DFT results

r2SCAN predicts that CdGeN₂ (space group P4₁2₁2, tetragonal) has an electronic part of the relative permittivity (εel) of 5.97, a min. optical phonon freq. (Γ point) of 47 cm-1 and a highest zone-centre phonon wavenumber with the longitudinal-optical (LO) correction of 838 cm-1.
r2SCAN gives Lu2Mo3O12 (space group Pbcn) an electronic part of the relative permittivity (εel) of 2.91, a min. optical phonon freq. (Γ point) of 29 cm-1 and a highest zone-centre phonon wavenumber with the longitudinal-optical (LO) correction of 996 cm-1.
r2SCAN predicts that BiB₃S₆ (space group P6̄c2, hexagonal) has an electronic part of the relative permittivity (εel) of 5.72.
r2SCAN gives LiSc(SO₄)₂ (space group R3, rhombohedral) an electronic part of the relative permittivity (εel) of 2.50.
r2SCAN predicts that TlC₂N₃ (space group Imm2, orthorhombic) has an electronic part of the relative permittivity (εel) of 3.56.
PBEsol gives Nb₂O₅ (niobium oxide) (space group Cm, monoclinic) an electronic part of the relative permittivity (εel) of 5.07, a min. optical phonon freq. (Γ point) of 31 cm-1, a highest zone-centre phonon wavenumber with the longitudinal-optical (LO) correction of 994 cm-1, a maximum principal value of the niobium Born effective charge tensor of 10.51 e and a largest principal refractive index of 2.30.
r2SCAN gives RbBiO₂ (rubidium bismuth oxide) (space group C2/c, monoclinic) an electronic part of the relative permittivity (εel) of 3.70, a lowest optic-mode frequency ω_opt,min of 59 cm-1 and a highest zone-centre phonon wavenumber with the longitudinal-optical (LO) correction of 592 cm-1.
r2SCAN predicts that berlinite (AlPO₄) has an electronic part of the relative permittivity (εel) of 2.32, a min. optical phonon freq. (Γ point) of 50 cm-1 and a highest zone-centre phonon wavenumber with the longitudinal-optical (LO) correction of 1245 cm-1. Measurements on AlPO4 (P3121) find an electronic permittivity of 2.35 (along c, optical value quoted from Weber's handbook).
HSE06 predicts that rhombohedral KIO3 (space group R3m) has an electronic part of the relative permittivity (εel) of 3.03, a min. optical phonon freq. (Γ point) of 80 cm-1 and a highest zone-centre phonon wavenumber with the longitudinal-optical (LO) correction of 839 cm-1.
r2SCAN predicts that RbLiCl2 (space group Cmcm) has an electronic part of the relative permittivity (εel) of 2.38, a min. optical phonon freq. (Γ point) of 26 cm-1, a highest zone-centre phonon wavenumber with the longitudinal-optical (LO) correction of 412 cm-1 and an average frequency of the IR-active modes of 32 cm-1.
r2SCAN predicts that WSe₂ (tungsten selenide) (space group P6̄m2, hexagonal) has an electronic part of the relative permittivity (εel) of 10.23.
r2SCAN predicts that TlAsS₂ (space group R3̄m, rhombohedral) has an electronic part of the relative permittivity (εel) of 18.93.